{"formula": "Th2Zn (C16, I4/mcm, 12 atoms per cell)", "source": "experimental", "volume of the conventional unit cell [Å³]": 328}
{"formula": "NdAgAs2 (Pmmn, 8 atoms per cell, diffraction)", "source": "experimental", "volume of the conventional unit cell [Å³]": 171}
{"formula": "C6H9N2Cl (P-1, 36 atoms per cell, 296 K, diffraction)", "source": "experimental", "volume of the conventional unit cell [Å³]": 371}
{"formula": "LuF3 (Pnma, Z = 4, 295 K, powder XRD)", "source": "experimental", "volume of the conventional unit cell [Å³]": 186}
{"formula": "ZnTe (B3, F-43m, 8 atoms per cell)", "source": "experimental", "volume of the conventional unit cell [Å³]": 225}
{"formula": "FeSe (PH4I type (B10), P4/nmm, 4 atoms per cell, 43.8 at% Se)", "source": "experimental", "volume of the conventional unit cell [Å³]": 78}
{"formula": "KTbO2 (α-NaFeO2 type, R-3m, hexagonal axes, Z = 3, X-ray powder diffraction)", "source": "experimental", "volume of the conventional unit cell [Å³]": 196}
{"formula": "Ba2V2FeHO9 (P21/m, Z = 2, 293 K, diffraction)", "source": "experimental", "volume of the conventional unit cell [Å³]": 409}